Laboratory data

Researchers measured CsHgBr3 (E2_1 (perovskite type), Pm-3m, 5 atoms per cell) and found that its cell volume V is 193.1 Å³, or 38.62 Å³ per atom.
When CrO2 (rutile, P42/mnm, Z = 2, single crystal, 298 K, X-ray diffraction) is measured, the cell volume V is 57.06 Å³, or 9.51 Å³ per atom.
When ZrOs (Pm-3m, 2 atoms per cell, diffraction) is measured, the cell volume V is 34.74 Å³, or 17.37 Å³ per atom.
When TiRh3 (Pm-3m, 4 atoms per cell, 77.5 to 80 at% Rh, annealed 600 to 1630 C) is measured, the cell volume V is 55.52 Å³, or 13.88 Å³ per atom.
When LuNiSb (F-43m, Z = 4, diffraction) is measured, the cell volume V is 240.5 Å³, or 20.04 Å³ per atom.
Researchers measured TaRu (P4/mmm, 2 atoms per cell, diffraction) and found that its cell volume V is 31.91 Å³, or 15.96 Å³ per atom.
Researchers measured ScN (rock-salt, Fm-3m, Z = 4) and found that its cell volume V is 91.73 Å³, or 11.47 Å³ per atom.
Researchers measured C15H19IN2O4S2 (P1, Z = 1, 193 K, diffraction) and found that its cell volume V is 462.5 Å³, or 10.76 Å³ per atom.